Calculated properties

r2SCAN predicts that Sc<sub>5</sub>Ge<sub>3</sub> in P6<sub>3</sub>/mcm has a zero-point volume expansion of 0.45 % of volume, a mean atomic volume V<sub>at</sub> (T = 300 K) of 20.34 Å³/atom, a density ρ at room temperature of 4.52 g/cm³, a bulk modulus without zero-point or thermal effects of 88 GPa, a bulk modulus at 0 K of 87 GPa and a bulk modulus at room temperature of 85 GPa.
r2SCAN gives Cu<sub>2</sub>La in P6/mmm a zero-point volume expansion of 0.34 % of volume, a mean atomic volume V<sub>at</sub> (T = 300 K) of 20.88 Å³/atom, a density ρ at room temperature of 7.05 g/cm³, a bulk modulus without zero-point or thermal effects of 70 GPa, a bulk modulus at 0 K of 69 GPa and a bulk modulus at room temperature of 67 GPa. In the lab, it shows a volume of 20.81 Å³/atom (diffraction).